compound & space group & functional & isochoric molar heat capacity at 50 K [J/(mol K)] & isochoric molar heat capacity at 100 K [J/(mol K)] & isochoric molar heat capacity at 200 K [J/(mol K)] & isochoric molar heat capacity at 298 K [J/(mol K)] & isochoric molar heat capacity at 600 K [J/(mol K)] & isochoric molar heat capacity at 1000 K [J/(mol K)] & experimental value \\
\hline
tetragonal O4 P1 Tb1 & I4_1/amd & r²SCAN & 13.8 & 40.8 & 77.4 & 99.0 & 130.2 & 141.6 & heat capacity 105.3 J/(mol K) (298.15 K, fit to adiabatic calorimetry) \\